Simulation summary

| Formula | Symmetry | System | Theory | Remark | net magnetization [Bohr magnetons per atom] | lab value |
|---|---|---|---|---|---|---|
| PuNi3-type ThFe3 | R-3m | - | DFT (r2SCAN) | - | 1.63 | saturation moment per atom 1.03 μB (PuNi3 type, 0 K) |
| LaCoB3O7 | Cmme, No. 67 | - | r2SCAN+U | - | 0.00 | - |
| Rb2ZnGeSe4 | I-42m, No. 121 | - | DFT (r2SCAN) | - | 0.00 | - |
| HfFe2Ge(1 1 0) | Fm-3m, No. 225 | slab thickness = 4.2 Å | DFT (r2SCAN) | - | 0.95 | - |
| CoAl2 | P-62m, No. 189 | - | DFT (r2SCAN) | - | 0.00 | - |
| CeCuGe | P63/mmc, No. 194 | (0001) in-plane biaxial strain of +0.8% | AM05 | - | 0.29 | unstrained CeCuGe (P63/mmc): saturation moment per atom 0.4 μB (powder, 4.2 K, magnetization to 35 T extrapolated to zero field) |
| Ga10Ge2O19 | P1, No. 1 | - | DFT (r2SCAN) | - | 0.00 | - |
| Ba2FePbO6 | Fm-3m, No. 225 | - | HSE12s | not the ground state | 0.40 | - |